First-principles data

LiCaTaS4 (space group Pnma) was studied in DFT (r2SCAN), where its atomic volume equals 24.4 Å3/atom.

Within DFT (r2SCAN), SrPbB$_{8}$O$_{14}$ (space group Pm) is found to have an atomic volume of 8.5 Å3/atom.

Within DFT (PBEsol), antiperovskite Rb3AuO (space group Pm-3m) is found to have an atomic volume of 32.8 Å3/atom. In the lab, it shows a volume of 33.29 Å³/atom (diffraction).

Ca$_{3}$Zr$_{2}$Nb$_{2}$N$_{8}$ (space group C2) was studied in DFT (LDA), where its atomic volume equals 12.9 Å3/atom.